DFT results

Crystal; Space group; System; experimental value; Theory; Remark; Result
Zn₆Zr₆N; Fd3̄m; -; -; r²SCAN; -; "mean Bader effective charge QB of Zr 0.99 e; mean Bader effective charge QB of Zn -0.68 e; mean Bader effective charge QB of N -1.90 e"
CrSi on AlGaSb2(001); -; -; -; r²SCAN with HSE06 band edges; "this method failed a lab check: a barrier's change between two contacts on one III–V crystal; this method failed a lab check: a barrier's change between two nitrides or other such compounds on Si or Ge"; "n-type Schottky barrier height 0.16 eV; p-type Schottky barrier height 0.69 eV"
LaAuOS; Cmme; -; -; HISS+SOC; -; theoretical direct band gap 1.772 eV
Bi₂La₄S₉; Pnma; Ho_La, on the 4c site with fractional coordinates (0.05, 0.25, 0.24); -; HSE06; 4f levels left out; "(2+/0) thermodynamic transition level above the valence band edge 0.37 eV; (2+/0) thermodynamic transition level below the conduction band edge 1.33 eV"
C₁₄H₁₆Cu₂N₈S₄; P1̄; 1.5 GPa; -; r²SCAN+D3(BJ); -; theoretical band-gap energy 0.76 eV
RhAuSr₂O₆; C2/m; -; -; r²SCAN; -; "Au 5d orbital occupancy per atom 8.7; occupied Au 5d band centre relative to the VBM -4.73 eV; Rh 4d orbital occupancy per atom 6.7; occupied Rh 4d band centre relative to the VBM -4.18 eV; O 2p orbital occupancy per atom 5.0; occupied O 2p band centre relative to the VBM -3.07 eV"
YNbO4; I41/amd; +1.5% shear strain between [100] and [001]; YNbO4 (C2/c): optical gap = 4.4 eV (at an unstated temperature, from Tauc plots of transmittance, on a single crystal); B1WC; -; theoretical band-gap energy 5.54 eV
CuPtPdMg; F4̄3m; -; -; r²SCAN; -; "ratio of absorption cross-section to particle volume for a small sphere suspended in water at wavelengths of 400 to 700 nm 20 μm²/μm³; ratio of absorption cross-section to particle volume for a small sphere suspended in water at wavelengths of 700 to 1350 nm 4.7 μm²/μm³"